DFT results

Calculations on orthorhombic FeCo₅Pt₄ in Amm2 with PBEsol yield a lattice constant a of 4.240 Å, a lattice constant b of 2.662 Å, a lattice constant c of 22.42 Å, a density of 14.84 g/cm³, a mean distance to the nearest neighbour of 2.512 Å and a mean distance from Co to its 12 nearest neighbours of 2.599 Å.
With r²SCAN, we obtain for hexagonal LiBeAs in P6₃mc a lattice constant a of 3.854 Å, a lattice constant c of 6.244 Å, a density of 3.757 g/cm³ and a mean distance to the nearest neighbour of 2.385 Å. In experiments on LiBeAs (ZrSiS type, P4/nmm), the density is 3.41 g/cm³ (single crystal).
With PBEsol, we obtain for tetragonal Ba₃Cu₂O₆ in I4/mmm a lattice constant a of 3.917 Å, a lattice constant c of 21.18 Å, a density of 6.492 g/cm³, a mean distance to the nearest neighbour of 2.159 Å and a shortest distance between two atoms of 1.963 Å.
Calculations on substitutional Ca on the Na site in cubic NaCrF₆ in Fm-3m (1 out of 4) with r²SCAN yield a lattice constant a of 8.099 Å, a mean distance from the doped site to its 6 nearest neighbours of 2.230 Å and a change in volume per atom of 1.349 %.
Calculations on TaRu8 in I4/mmm with r²SCAN yield a lattice constant a of 8.154 Å, a lattice constant c of 3.815 Å, a density of 12.96 g/cm³, a mean distance to the nearest neighbour of 2.645 Å, a shortest distance from Ta to its first shell of neighbours of 2.752 Å and a longest distance from Ta to its first shell of neighbours of 2.756 Å.
Calculations on MgSi in Pnma with r²SCAN yield a lattice constant a of 8.062 Å, a lattice constant b of 3.605 Å, a lattice constant c of 5.195 Å, a density of 2.304 g/cm³ and a mean distance to the nearest neighbour of 2.540 Å.
With r²SCAN, we obtain for tetragonal MoCuAl₂ in P4/mmm a lattice constant a of 3.996 Å, a lattice constant c of 3.497 Å, a density of 6.349 g/cm³ and a mean distance to the nearest neighbour of 2.655 Å.
With r²SCAN, we obtain for cubic HfPdCuGa in F-43m a lattice constant a of 6.272 Å, a density of 11.26 g/cm³ and a mean distance to the nearest neighbour of 2.716 Å.
With r²SCAN, we obtain for cubic CsRbNaYCl₆ in F-43m a lattice constant a of 10.67 Å, a density of 2.969 g/cm³ and a mean distance to the nearest neighbour of 2.861 Å.
Calculations on hexagonal ZrFe₃B₂ in P6/mmm with PBEsol yield a lattice constant a of 4.841 Å and a lattice constant c of 3.034 Å.
Calculations on Ni2GeSi in P21/m (+2% biaxial strain in the (001) plane) with r²SCAN yield a lattice constant a of 5.338 Å, a lattice constant b of 3.433 Å, a lattice constant c of 5.616 Å, a density of 7.038 g/cm³, a mean distance to the nearest neighbour of 2.305 Å and a shortest distance from Si to its first shell of neighbours of 2.276 Å.
With r²SCAN, we obtain for Sc2Pt6B in Fm-3m a lattice constant a of 8.181 Å, a density of 15.42 g/cm³ and a mean distance to the nearest neighbour of 2.280 Å.
Calculations on BaYb2CuO5 in Pnma with PBE0 yield a lattice constant a of 12.038 Å, a lattice constant b of 5.602 Å and a lattice constant c of 7.085 Å. Measurements on BaYb2CuO5 (Pnma) find a = 12.065, b = 5.615, c = 7.057 Å (diffraction, on the paper's own axes).
Calculations on KInSe2 in C2/c with optB86b-vdW yield a lattice constant a of 11.477 Å, a lattice constant b of 11.479 Å, a lattice constant c of 15.684 Å and a cell angle β of 100.52 degrees.
With r²SCAN, we obtain for TiGeO4 in Pmc21 a lattice constant a of 3.656 Å, a lattice constant b of 8.517 Å and a lattice constant c of 4.923 Å.
Calculations on monoclinic HfSnPt₂Se₈ in P2/m (-0.75% isotropic strain within the (001) plane) with r2SCAN+rVV10 yield a lattice constant a of 6.342 Å, a lattice constant b of 3.734 Å, a lattice constant c of 11.99 Å, a density of 7.713 g/cm³, a mean distance to the nearest neighbour of 2.555 Å and a shortest distance from Sn to its first shell of neighbours of 2.640 Å.
Calculations on face-centered tetragonal In with r²SCAN yield a lattice constant a of 3.241 Å, a lattice constant c of 5.007 Å, a density of 7.249 g/cm³, a mean distance to the nearest neighbour of 3.241 Å, a shortest distance from In to its first shell of neighbours of 3.241 Å and a longest distance from In to its first shell of neighbours of 3.394 Å. In the lab, it shows a = 3.25, c = 4.95 Å (tetragonal) and a density of 7.31 g/cm³ (distorted ccp).
Calculations on substitutional N on the O site in tetragonal SrCu₂O₂ in I4₁/amd (12.5% N-doped) with r²SCAN yield a lattice constant a of 5.472 Å, a lattice constant c of 9.865 Å, a mean distance from the doped site to its 2 nearest neighbours of 1.798 Å and a change in volume per atom of 0.792 %.
Calculations on tetragonal WMn₂Ga in P4/mmm with PBEsol yield a lattice constant a of 2.974 Å, a lattice constant c of 5.656 Å, a density of 12.06 g/cm³, a mean distance to the nearest neighbour of 2.533 Å and a mean distance from Mn to its 12 nearest neighbours of 2.657 Å.
Calculations on C15 LaRh₂ in Fd-3m with revPBE yield a lattice constant a of 7.742 Å. Measurements on it find a = 7.64 Å (C15 Cu2Mg type).
Calculations on Na3Li(SO4)2·6H2O in R3c with optB88-vdW yield a lattice constant a of 8.395 Å and a lattice constant c of 30.129 Å. When it is measured, a = 8.44, c = 30.19 Å.
With r²SCAN, we obtain for Na substituting for Ca in Ca2SiS4 in Fddd (1 in 8) a lattice constant a of 7.411 Å, a lattice constant b of 12.06 Å, a lattice constant c of 15.17 Å, a mean distance from the doped site to its 6 nearest neighbours of 2.924 Å and a change in volume per atom of -0.006 %.
With rev-vdW-DF2, we obtain for YFeI in C2/m a lattice constant a of 6.780 Å, a lattice constant b of 3.919 Å, a lattice constant c of 11.65 Å, a density of 5.830 g/cm³, a mean distance to the nearest neighbour of 2.772 Å and a mean distance from Fe to its 3 nearest neighbours of 2.263 Å.
With HSE06, we obtain for high quartz (SiO₂) a lattice constant a of 5.064 Å, a lattice constant c of 5.542 Å, a density of 2.432 g/cm³, a mean distance to the nearest neighbour of 1.608 Å, a shortest distance from Si to its first shell of neighbours of 1.608 Å and a longest distance from Si to its first shell of neighbours of 1.608 Å. When SiO2 (P6222) is measured, a = 4.999, c = 5.457 Å (high quartz, high-temperature form) and the density is 2533 kg/m³ (β-quartz, high-temperature phase).
With r²SCAN, we obtain for trigonal In₄Bi in P-3m1 a lattice constant a of 3.466 Å, a lattice constant c of 13.38 Å, a density of 7.972 g/cm³ and a mean distance to the nearest neighbour of 3.312 Å.
With HSE06, we obtain for trigonal NaLiZnO₂ in P3m1 (-1.2% uniaxial deformation along [0001]) a lattice constant a of 3.292 Å, a lattice constant c of 5.751 Å, a density of 3.916 g/cm³, a mean distance to the nearest neighbour of 2.046 Å, a shortest distance from O to its first shell of neighbours of 1.921 Å and a longest distance from O to its first shell of neighbours of 2.014 Å.
With optB88-vdW, we obtain for L12 FePd₃ a lattice constant a of 3.886 Å. When it is measured, a = 3.849 Å.
With HSE06, we obtain for monoclinic PtI₂Br in C2/c a lattice constant a of 7.348 Å, a lattice constant b of 12.10 Å, a lattice constant c of 13.30 Å, a density of 6.101 g/cm³, a mean distance to the nearest neighbour of 2.538 Å and a β of the conventional cell of 103.2 °.
Calculations on tetragonal ZrTi₂AgN in P4/mmm with r²SCAN yield a lattice constant a of 4.153 Å and a lattice constant c of 4.452 Å.
Calculations on cubic Laves phase LaIr₂ with r²SCAN yield a lattice constant a of 7.710 Å. Measurements on it find a = 7.694 Å (single crystal, single-crystal X-ray diffraction).
With r²SCAN, we obtain for substitutional Bi on the Sn site in orthorhombic BaAu₂SnS₄ in C222₁ (1 out of 4) a lattice constant a of 6.731 Å, a lattice constant b of 11.14 Å, a lattice constant c of 11.18 Å, a mean distance from the doped site to its 4 nearest neighbours of 2.666 Å and a change in volume per atom of 0.332 %.
With r²SCAN, we obtain for rhombohedral In₆NP₄As in R3 (-1% isotropic strain within the (0001) plane) a lattice constant a of 6.996 Å, a lattice constant c of 20.16 Å, a density of 5.258 g/cm³, a mean distance to the nearest neighbour of 2.392 Å, a shortest distance from P to its first shell of neighbours of 2.500 Å and a longest distance from P to its first shell of neighbours of 2.571 Å.